Q: What does r²SCAN with spin–orbit coupling give for p-type carriers in rhombohedral NaTlO2 (sodium thallium oxide) (No. 166) (remark: The undoped crystal's own electrons and holes change the coefficient by 10 μV/K or more up to 10¹⁹ per cm³ at 900 K, and the second set's often at heavier doping and lower temperature too. Those values hang on the gap, and on giving electrons and holes the same relaxation time. r2SCAN usually makes a gap too narrow. HSE06 gives these bands a gap of 1.80 eV)?
A: The peak τ-scaled power factor σS²/τ at 300 K is 26 ×10¹⁰ W/(m K² s), the peak τ-scaled power factor σS²/τ at 600 K is 59 ×10¹⁰ W/(m K² s) and the peak τ-scaled power factor σS²/τ at 900 K is 70 ×10¹⁰ W/(m K² s).

Task: estimate the r²SCAN with HSE06 band edges result for a missing Be atom (VBe) in orthorhombic HgBeS2 (mercury beryllium sulfide) (No. 33) (remark: further charges may be stable).
Answer: charge-state transition level (4+/2+) referenced to the VBM 0.25 eV, charge-state transition level (4+/2+) under the CBM 2.33 eV, charge-state transition level (2+/0) referenced to the VBM 0.69 eV, charge-state transition level (2+/0) under the CBM 1.89 eV, charge-state transition level (0/2-) referenced to the VBM 1.08 eV and charge-state transition level (0/2-) under the CBM 1.49 eV

Q: What does HSE06 give for tetragonal AgZn2GaS4 (silver zinc gallium sulfide) (No. 121)?
A: The ε_inf is 5.46, the optical index n is 2.34, the n_max − n_min is 0.017, the sub-bandgap reflectance is 0.161 and the electronic polarisability is 23.4 Å³ per formula unit.

Q: What does r²SCAN with HSE06 band edges give for As on Ga's site in Ga2Al2As2O9 (Pbam) (in the growth that favours it most) (remark: further charges may be stable)?
A: The E_f(q = -4, EF = E_VBM) is 18.24 eV.

Q: What does r2SCAN give for tetragonal CaRuRhAs2 (calcium ruthenium rhodium arsenide) (No. 119)?
A: The absorptive part of the interband relative permittivity at 3 eV is 9.2 and the absorptive part of the interband relative permittivity at 5 eV is 8.7.

Task: estimate the r²SCAN+U result for MnVO3-I.
Answer: bulk modulus B0 167 GPa

Task: estimate the PBEsol result for neutral antisite Bi on the Zr sublattice (BiZr) in tetragonal intermetallic ZrPd6Bi (No. 123) (supercell size: 32 atoms, reference: pure elements).
Answer: defect formation energy 2.71 eV

Q: What does r²SCAN shifted to the HSE06 gap give for LaAlNpO6 (P-31c)?
A: The n⊥c (λ = 589 nm) is 2.11 and the refractive index at 589 nm for light polarized along c is 2.00.

Q: What does r²SCAN+U give for MnFeGaO4 (Imma)?
A: The K/μ is 2.70, the longitudinal elastic wave velocity (vl) is 7.10 km/s, the transverse sound velocity is 3.54 km/s, the Debye-averaged speed of sound is 3.97 km/s, the θ_Debye is 532 K and the minimal lattice thermal conductivity (k_min) is 1.6 W/m-K.

Task: estimate the r²SCAN+rVV10 result for tetragonal Rb5LiO2Se (No. 123).
Answer: n(Rb 4p) per atom summed over filled states 6.0, occupied Rb 4p band centre relative to the VBM -11.09 eV, n(O 2p) per atom summed over filled states 5.4, occupied O 2p band centre relative to the VBM -0.60 eV, n(Se 4p) per atom summed over filled states 5.4 and occupied Se 4p band centre relative to the VBM -1.05 eV

Task: estimate the r2SCAN result for Ti2NbRh2Al5 (P4/mbm).
Answer: DOS at the Fermi level 0.27 per eV per atom

Task: estimate the r²SCAN+rVV10 result for Mg4NiRh (P2/m).
Answer: volume per atom 16.6 Å³ per atom

Q: What does PBEsol+DMFT give for tetragonal intermetallic Mn4FeCo3Al4 (No. 107)?
A: The maximum dynamically screened moment of a d shell in the paramagnetic state is 1.784 μB and the largest instantaneous d-shell magnetic moment is 2.269 μB.

Q: What does r²SCAN+rVV10 with HSE06 band edges give for Li2Se(110) [Fm-3m] with a TiO2(110) [P4_2/mnm] overlayer?
A: The VBM of TiO2 relative to Li2Se is -2.42 eV and the CBM of TiO2 relative to Li2Se is -2.72 eV.

Task: estimate the r²SCAN+rVV10 result for monoclinic K5EuTaP4 (potassium europium tantalum phosphide) (No. 9).
Answer: n(K 3p) per atom summed over filled states 6.0, occupied K 3p band centre relative to the VBM -15.34 eV, n(Eu 5d) per atom summed over filled states 1.4, n(Eu 4f) per atom summed over filled states 6.9, occupied Eu 4f band centre relative to the VBM -0.07 eV and n(Ta 5d) per atom summed over filled states 3.8

Q: What does r2SCAN give for orthorhombic TiAuSi (titanium gold silicide) (No. 62)?
A: The ΔEf is -0.48 eV/atom.

Task: estimate the HSE06 with spin–orbit coupling result for orthorhombic TcP3 (technetium phosphide) (No. 62).
Answer: intrinsic Seebeck coefficient at 600 K with DOS scattering -277 μV K⁻¹ and intrinsic Seebeck coefficient at 900 K with DOS scattering -122 μV K⁻¹

Task: estimate the r2SCAN result for the 119Sn Mössbauer spectrum of monoclinic intermetallic In6Sn5 (No. 12).
Answer: mean isomer shift δ with respect to CaSnO3 or SnO2 2.58 mm/s

Q: What does r²SCAN with HSE06 band edges give for a Mn interstitial (Mn(i)) in ferroelectric orthorhombic zirconium dioxide?
A: The no. of unpaired e⁻ (charge +4) is 3, the no. of unpaired e⁻ (charge +1) is 2, the no. of unpaired e⁻ (charge -1) is 0.00 and the no. of unpaired e⁻ (charge -2) is 1.

Q: What does r2SCAN give for rhombohedral MgZn6Se5Te2 (No. 160) ((0001)-plane biaxial strain: -1.6%)?
A: The unit-cell edge length a is 4.055 Å, the cell parameter along the c axis is 71.79 Å, the ρ_calc is 5.198 g/cm3, the mean nearest-neighbour distance is 2.489 Å, the minimum first-shell coordination distance d_min of Te is 2.563 Å and the maximum first-shell Te–neighbour separation r_max is 2.668 Å.

Task: estimate the r2SCAN result for rhombohedral sodium ferrite (No. 146).
Answer: net magnetic moment μ 0.00 μB/atom
When NaFeO2 (R-3m) is measured, the saturation moment per atom is 1.25 μB (in a saturating field, pulsed-field magnetization to 25 T).

Task: estimate the r2SCAN result for monoclinic ferrous sulfide (No. 13).
Answer: shear modulus 9 GPa and Young's modulus 25 GPa

Q: What does r2SCAN give for rhombohedral HfZrRh2Sb2 (hafnium zirconium rhodium antimonide) (No. 160) (300 K)?
A: The cutoff frequency for 50% of the phonon heat transport in 100 nm grains is 90 cm⁻¹ and the cutoff frequency for 90% of the phonon heat transport in 100 nm grains is 149 cm⁻¹.

Q: What does r2SCAN give for rhombohedral intermetallic CaSc3Pd8 (No. 160)?
A: The σ_abs/V for a small spherical nanoparticle in water at λ = 400–700 nm is 15 μm²/μm³ and the σ_abs/V for a small spherical nanoparticle in water at λ = 700–1350 nm is 4.9 μm²/μm³.